formula; symmetry; case; method; remark; result; measured
amorphous Ge44Sb19Se37; -; -; r2SCAN+rVV10; "a learned potential made the glass; its conductivities tend to be high"; "Cahill-Pohl minimum thermal conductivity at 300 K 0.38 W/(m K); Cahill-Pohl minimum thermal conductivity at high temperature 0.39 W/(m K); longitudinal speed of sound 2.93 km/s; transverse speed of sound 1.65 km/s"; -
cubic PdIn; Pm-3m; +1.5% [111] uniaxial strain; HSE06; without LO-TO splitting; highest zone-center phonon 141 cm⁻¹; -
cubic Zn3BeTe4; P-43m; lithium on the zinc site (Li(Zn)), in the growth regime where the defect forms most readily; r2SCAN+rVV10 with HSE06 band edges; -; "formation energy with Fermi level at valence band top (charge 0) 0.93 eV; formation energy with Fermi level at valence band top (charge -1) 1.03 eV"; -
trigonal RaMg2Bi2; P-3m1; -; r2SCAN+rVV10; -; "electron density of states mass 0.068 m_e; effective density of conduction states at 300 K 4.5e+17 per cm³; distance to the next conduction band 0.53 eV; hole mass 0.42 m_e; hole density of states mass 0.87 m_e; effective density of valence states at 300 K 2e+19 per cm³"; -
tetragonal Sr2MnO3S; P4/nmm; -; r2SCAN; -; "plasma frequency 1.59 eV; rms Fermi velocity 3.24 ×10⁵ m/s; resistivity times mean free path 71.4 ×10⁻¹⁶ Ω m²; lowest plasma frequency 0.06 eV; highest plasma frequency 1.95 eV; resistivity times mean free path along best axis 47.6 ×10⁻¹⁶ Ω m²"; -
monoclinic Ag2Al2Te3Se; C2; -; r2SCAN+rVV10; -; "mean Bader charge (Ag) 0.21 e; mean Bader charge (Al) 2.06 e; mean Bader charge (Te) -1.08 e; mean Bader charge (Se) -1.28 e"; -
cubic YCo4Ga; F-43m; -; r2SCAN; -; "reflectance (450 nm) 54 %; reflectance (550 nm) 59 %; reflectance (633 nm) 55 %; reflectance (650 nm) 54 %"; -
tetragonal AgMg2InTe4; I-42m; -; r2SCAN+rVV10; -; "bulk over shear modulus 3.15; longitudinal sound speed 3.47 km/s; transverse sound speed 1.64 km/s; mean sound speed 1.84 km/s; Debye temperature 170 K; minimum lattice thermal conductivity 0.36 W/(m K)"; -
monoclinic YWN3; C2/c; -; r2SCAN; -; static dielectric constant 14.9; -
monoclinic C10H16Cl4CoN6O2; C2/c; -; r2SCAN+rVV10; -; "quadrupole coupling size (O) 8.47 MHz; highest NQR line (O) 2.43 MHz"; -
YBiO3; R-3; -; r2SCAN; -; "energy above hull 79 meV/atom; cohesive energy 5.50 eV/atom; density 7.43 g/cm³; formation energy with spin-orbit coupling -2.427 eV/atom"; -
BaIr2GaP; I4mm; -; r2SCAN; -; bulk modulus 80 GPa; -
hexagonal CaPt2Al; P6_3/mmc; -; r2SCAN; -; "permittivity at 633 nm (ε1) -4.8; permittivity at 633 nm (ε2) 7.8"; -
In2Ga2SeTe3; P3m1; -; r2SCAN50; doubtful; "calculated widest gap near the Fermi level 2.185 eV; calculated gap between filled and empty levels 2.185 eV"; -
tetragonal Na5Tb4Si4O16F; I-4; -; r2SCAN; 4f levels left out; "gap slope with pressure 59.8 meV/GPa; calculated gap slope with log volume -7.01 eV; calculated least direct gap slope with log volume -7.24 eV; hydrostatic bulk modulus 117 GPa"; -
orthorhombic Na2PtTe2; Cmc2_1; iodine on the tellurium site (I(Te)) (5-fold site), site fraction 1/12; SevenNet-l3i5 (machine-learned potential); -; substitution energy -0.07 eV; -
Cs3KMn2Cl8; P-3m1; -; r2SCAN+U+rVV10; -; hole mass (in the ab plane) 5.5 m_e; -
triclinic ZnGaAlTe3Se; P1; mobile electrons; r2SCAN + spin-orbit coupling; -; "highest power factor over relaxation time (with a coefficient of at least 100 microvolt per K, 300 K) 2.8 ×10¹⁰ W/(m K² s); highest power factor over relaxation time (with a coefficient of at least 100 microvolt per K, 600 K) 15 ×10¹⁰ W/(m K² s)"; -
orthorhombic MgCoNi; Imma; -; r2SCAN; -; "electrons per atom (filled shells, Co 3d) 7.8; band centre from the Fermi level (filled shells, Co 3d) -2.75 eV; electrons per atom (filled shells, Ni 3d) 8.9; band centre from the Fermi level (filled shells, Ni 3d) -2.09 eV"; -
monoclinic Cs4H4S2TeSe; Cm; -; r2SCAN+D3(BJ); doubtful: it includes the strain energy of another functional's geometry; energy of mixing from Cs2H2SSe and Cs2H2STe in the Pm structure 1.379 meV/atom; -
orthorhombic NiCuAu; Cmcm; -; r2SCAN; -; "plasma frequency 5.48 eV; rms Fermi velocity 5.15 ×10⁵ m/s; resistivity times mean free path 9.56 ×10⁻¹⁶ Ω m²; lowest plasma frequency 5.43 eV; highest plasma frequency 5.57 eV; resistivity times mean free path along best axis 9.40 ×10⁻¹⁶ Ω m²"; -
orthorhombic KCuZrS3; Cmcm; -; HSE06 + spin-orbit coupling; -; undoped carriers of each sign (900 K) 1.9e+16 per cm³; -
orthorhombic Hf2TiRh3; Immm; -; r2SCAN; -; "reflectance (450 nm) 49 %; reflectance (550 nm) 51 %; reflectance (633 nm) 52 %; reflectance (650 nm) 52 %"; -
orthorhombic CuSn; Cmcm; -; r2SCAN; -; volume 18.2 Å³ per atom; CuSn (P63/mmc): volume = 19.33 Å³/atom (diffraction)
monoclinic PbHgSSe; Cm; -; MACE-MPA-0 (machine-learned potential); -; volume 28.6 Å³ per atom; -
rhombohedral HfZrCN; R3m; -; r2SCAN; -; "states at the Fermi level per eV per atom of its element (Hf 5d) 0.29; states at the Fermi level per eV per atom of its element (Zr 4d) 0.40; states at the Fermi level per eV per atom of its element (C 2p) 0.10; states at the Fermi level per eV per atom of its element (N 2p) 0.12"; -
monoclinic Mg5Be7As8; P2_1/m; -; HSE06; -; calculated band gap 1.17 eV; -
triclinic CoNi4Pt7; P-1; -; r2SCAN; -; states at the Fermi level 0.91 per eV per atom; -
amorphous Ta2O5-doped SiO2 (21.2 mol% Ta2O5); -; -; HSE06; a learned potential made the glass; calculated gap with tail states 5.296 eV; -
rock salt calcium selenide; -; arsenic on the selenium site (As(Se)); HSE06; -; "transition level above valence band (+1/0) 0.33 eV; transition level below conduction band (+1/0) 2.63 eV; transition level above valence band (0/-1) 1.07 eV; transition level below conduction band (0/-1) 1.89 eV"; -
tetragonal RaGd2PdO5; P4/mbm; -; r2SCAN shifted to the HSE06 gap; -; "refractive index at long wavelengths 2.19; electronic permittivity 4.80; refractive index at 589 nm 2.25; birefringence at long wavelengths 0.078; birefringence at 589 nm 0.097; Abbe number 28"; -
monoclinic CaSe2; C2/m; -; r2SCAN; -; volume 29.8 Å³ per atom; -